Computed values

| Compound | Space group | experiment | Theory | Volume per atom [A^3/atom] |
|---|---|---|---|---|
| cubic Pt2Ge | Fm-3m | - | DFT (r2SCAN) | 16.5 |
| orthorhombic metatitanic acid (TiO(OH)2) | Amm2 | - | r2SCAN+rVV10 | 8.5 |
| orthorhombic ScBC | Cmcm | - | r2SCAN+rVV10 | 10.7 |
| rhombohedral NiMnPo2O6 | R3 | - | r2SCAN+U | 13.2 |
| orthorhombic NbTiMo2 | Cmmm | - | DFT-PBE | 16.4 |
| tetragonal Th2SbTe | P4/mmm | - | DFT (r2SCAN) | 28.8 |
| cubic ordered In0.25Al0.75P | P-43m | - | DFT-PBEsol | 21.6 |
| gamma-molybdenum monocarbide | P-6m2 | - | DFT (r2SCAN) | 10.4 |
| trigonal LiMn2TaO6 | P312 | - | DFT (r2SCAN) | 10.7 |
| cubic ThHg3 | Pm-3m | ThHg3 (P63/mmc): volume = 23.94 Å³/atom (diffraction) | DFT (r2SCAN) | 25.6 |
| Zr4CN3 | Pm-3m | - | DFT (LDA) | 11.8 |
| trigonal TaVMoP3 | P3m1 | - | DFT-PBEsol | 14.2 |